{"compound": "Ca2CdAs2", "space_group": "Cmc21", "system": "neutral Ca vacancy (5-fold site), 30-atom cell, from the pure elements", "method": "mBEEF", "remark": "doubtful: it includes the strain energy of another functional's geometry", "defect formation enthalpy ΔH_f [eV]": 4.26}
{"compound": "ordered CdTe₀.₂₅Se₀.₇₅", "space_group": "P4̄3m", "system": "F-on-Se substitution, growth conditions most conducive to defect formation", "method": "r²SCAN+rVV10 with HSE06 band edges", "energy of formation for net charge +1 with the electron chemical potential at the VBM [eV]": 0.07, "energy of formation for net charge -1 with the electron chemical potential at the VBM [eV]": 2.62}
{"compound": "V4AlSe8", "space_group": "F-43m", "system": "Sn substituting for V, 1 in 8", "method": "PBEsol+DMFT", "long-time d-shell moment in the paramagnet (maximum over sites) [μB]": 1.933, "largest instantaneous d-electron local moment [μB]": 2.450}
{"compound": "Ag1 Co1 O4 Pd1", "space_group": "Imma", "system": "300 K", "method": "r²SCAN+U", "third-order anharmonic force in classically sampled thermal configurations as a percent of the harmonic force": 14, "four-phonon scattering as a percentage of all scattering of heat-carrying phonons": 9, "percentage contribution of tunneling to thermal conductivity": 3}
{"compound": "Hg3BeS4", "space_group": "I-42m", "method": "r²SCAN+rVV10", "volume [Å³/atom]": 22.1}
{"compound": "β-GaSe", "method": "HSE06+D3", "calculated smallest valence-to-conduction band separation at the same k-point [eV]": 1.73, "calculated band gap including spin-orbit coupling [eV]": 1.63, "ρ_calc [g cm⁻³]": 5.25, "energy relative to competing phases [meV atom⁻¹]": -85, "measured": "smallest direct gap 1.97 eV (powder, diffuse reflectance), band gap 1.98 eV (295 K, optical absorption), density 5.03 g/cm³ (hexagonal)"}
{"compound": "SrCaGe(101) grown on Ca₂ZnN₂(110)", "method": "r²SCAN+rVV10 with HSE06 band edges", "valence-band edge of SrCaGe above that of Ca₂ZnN₂ [eV]": 0.20, "conduction-band edge of SrCaGe above that of Ca₂ZnN₂ [eV]": -0.54}
{"compound": "CrVO4-type InVO₄", "method": "HSE06", "calculated band gap [eV]": 4.70}
{"compound": "Au2 Ba1 Ga2 Sn1", "space_group": "P3̄m1", "method": "r²SCAN", "minimum gold–gallium bond distance d_min [angstrom]": 2.64, "minimum gold–tin bond distance d_min [angstrom]": 3.00, "minimum barium–gallium bond distance d_min [angstrom]": 3.41}
{"compound": "Pt1 Sn1 Tm1", "space_group": "P6̄2m", "method": "r²SCAN", "K_0 [GPa]": 125}
{"compound": "Al₁₅.₅Hf₉.₉Sr₈.₃Y₆O₆₀.₃ glass", "method": "r²SCAN+rVV10", "remark": "a learned potential made the glass", "optical dielectric constant": 3.39, "static dielectric constant": 13.7}
{"compound": "ordered Cd₀.₂Zn₀.₈Te", "space_group": "P3m1", "system": "ε_biax = -1% in the (0001) plane", "method": "r²SCAN", "volume [Å³/atom]": 29.4}
{"compound": "Co6ZnGa5", "space_group": "Cmmm", "method": "r²SCAN", "DOS(E_F) [per eV per atom]": 0.25}
{"compound": "Bi1 Pd2 Sc1", "space_group": "Fm3̄m", "method": "r²SCAN", "remark": "elastically unstable", "elastic modulus c11 [GPa]": 101, "elastic modulus c12 [GPa]": 125, "elastic modulus c44 [GPa]": 37.5}
{"compound": "Cs2SbBr6Cl", "space_group": "Fm-3m", "method": "r²SCAN+rVV10", "V_zz at the Cs nucleus [×10²¹ V/m²]": 0.00, "V_zz at the Sb nucleus [×10²¹ V/m²]": 0.00, "V_zz at the Br nucleus [×10²¹ V/m²]": 45.5, "Br-site field-gradient asymmetry parameter": 0.00, "unsigned quadrupole coupling constant (QCC) of Br [MHz]": 340, "maximum bromine nuclear quadrupole resonance (NQR) frequency [MHz]": 170}
{"compound": "Cd1 O1", "space_group": "P6₃mc", "method": "LDA", "wavenumber of the lowest-lying optical phonon at the Brillouin zone centre (negative if imaginary) [cm-1]": 35.67}
{"compound": "Al1 Ir1 Ta1 Tc1", "space_group": "F4̄3m", "method": "PBEsol+DMFT", "long-time d-shell moment in the paramagnet (maximum over sites) [μB]": 0.000, "largest instantaneous d-electron local moment [μB]": 1.559, "quasi-particle mass in units of the bare band mass": 1.032}
{"compound": "Na2Pb3CeSe6", "space_group": "C2/m", "method": "r²SCAN+rVV10", "effective mass of holes in a direction inclined at 12° to [101] [m_e]": 0.45, "effective mass of holes in a direction inclined at 12° to [101̄] [m_e]": 1.0, "b-axis hole effective mass [m_e]": 1.5}
{"compound": "Cu1 Ga1 Se3 Zn1", "space_group": "Cm", "system": "Li-on-Zn substitution", "method": "HSE06", "trap level E_t − E_v (0/-) [eV]": 0.04, "trap depth E_c − E_t (0/-) [eV]": 1.15}
{"compound": "Dy3BeCrS7", "space_group": "P63", "system": "at 300 K", "method": "r²SCAN", "lattice thermal conductivity (k_L) [W m⁻¹ K⁻¹]": 2.1, "isotopically pure lattice thermal conductivity [W m⁻¹ K⁻¹]": 2.1, "lattice contribution to the thermal conductivity with 100 nm grains [W m⁻¹ K⁻¹]": 1.4, "phonon thermal diffusivity D_ph [mm²/s]": 1.1, "constant-volume heat capacity [MJ/(m³ K)]": 1.85, "heat-capacity-weighted mean anharmonic linewidth relative to frequency (%)": 1.7}
{"compound": "F6 In1 Rh1", "space_group": "C2/m", "system": "300 K", "method": "r²SCAN+rVV10", "lattice thermal conductivity (k_L) [W m⁻¹ K⁻¹]": 2.6, "isotopically pure lattice thermal conductivity [W m⁻¹ K⁻¹]": 2.6, "lattice contribution to the thermal conductivity with 100 nm grains [W m⁻¹ K⁻¹]": 2.4, "phonon thermal diffusivity D_ph [mm²/s]": 0.99, "constant-volume heat capacity [MJ/(m³ K)]": 2.63, "heat-capacity-weighted mean anharmonic linewidth relative to frequency (%)": 6.1}
{"compound": "F6 Li2 Rb3", "space_group": "Fmmm", "method": "r²SCAN", "mean net atomic charge of Rb from Bader analysis [e]": 0.90, "mean net atomic charge of Li from Bader analysis [e]": 0.91, "mean net atomic charge of F from Bader analysis [e]": -0.75}
{"compound": "Co2Ag2Ir3", "space_group": "Cm", "system": "+0.8% biaxial strain in the (001) plane", "method": "HSE06", "remark": "doubtful: it relaxed to a cell whose proportions differ from the given one's by over 8%", "average DOS within approximately ±0.2 eV of the Fermi level [states/eV per atom]": 0.337, "spin polarization P close to the Fermi level [%]": -3.67, "maximum local spin moment [μB]": 2.349, "total energy per atom referenced to zero strain [meV atom⁻¹]": 1.441, "avg. in-plane stress (+ = tension) [GPa]": 1.868}
{"compound": "Cl7 Mo3 Se1", "space_group": "Cm", "method": "r²SCAN+U+rVV10", "formation enthalpy [eV atom⁻¹]": -1.02}
{"compound": "La2 O5 Pt2", "space_group": "P4₂/m", "system": "600 K", "method": "r²SCAN", "lattice thermal conductivity along the a axis [W m⁻¹ K⁻¹]": 3.4, "κ_ph ∥ b [W m⁻¹ K⁻¹]": 3.4, "phonon thermal conductivity parallel to c [W m⁻¹ K⁻¹]": 5.6}
{"compound": "Co4 Ge6 La1", "space_group": "I4̄2m", "method": "r²SCAN", "mean net atomic charge of La from Bader analysis [e]": 1.48, "mean net atomic charge of Co from Bader analysis [e]": -0.26, "mean net atomic charge of Ge from Bader analysis [e]": -0.07}
{"compound": "Ag5 Ga2 Sn2", "space_group": "P1̄", "method": "r²SCAN", "tin 5s occupation number per atom": 1.7, "occupied Sn 5s band centre relative to E_F [eV]": -6.90, "tin 5p occupation number per atom": 2.7, "occupied Sn 5p band centre relative to E_F [eV]": -3.17}
{"compound": "YBi2TaO7", "space_group": "Imma", "method": "r²SCAN shifted to the HSE06 gap", "direct absorption edge (α = 1 μm⁻¹) [eV]": 3.66, "calculated absorption onset energy minus bandgap [eV]": 0.29, "direct absorption edge (α = 10 μm⁻¹) [eV]": 4.18, "direct optical absorption coefficient α at λ = 589 nm [per μm]": 0.00, "photovoltaic efficiency limit of a 0.5 μm film from direct optical transitions [%]": 0.8}
{"compound": "Ga2 Pd1 Y2", "space_group": "C2/m", "method": "r²SCAN", "elastic modulus c11 [GPa]": 129, "elastic modulus c12 [GPa]": 66.0, "elastic modulus c13 [GPa]": 59.5, "elastic modulus c22 [GPa]": 137, "elastic modulus c23 [GPa]": 69.0, "elastic modulus c33 [GPa]": 126}
{"compound": "KTa0.25Nb0.75O3/KNb0.75Sb0.25O3 on SrZr0.5Ti0.5O3(001)", "method": "a dielectric-dependent hybrid+SOC", "valence-band edge of KTa₀.₂₅Nb₀.₇₅O₃ above that of KNb₀.₇₅Sb₀.₂₅O₃ [eV]": 0.141, "calculated E_g(KTa₀.₂₅Nb₀.₇₅O₃) [eV]": 2.997, "calculated E_g(KNb₀.₇₅Sb₀.₂₅O₃) [eV]": 3.150}
{"compound": "Ca3GeO0.75N0.25", "space_group": "Pm-3m", "system": "random alloy", "method": "r²SCAN", "avg. NN spacing (Ca–O) [angstrom]": 2.37, "avg. NN spacing (Ca–N) [angstrom]": 2.34}
{"compound": "Hf5 Si4", "space_group": "P4₁2₁2", "system": "(1 0 0) slab", "method": "r²SCAN", "work function Φ [eV]": 4.13}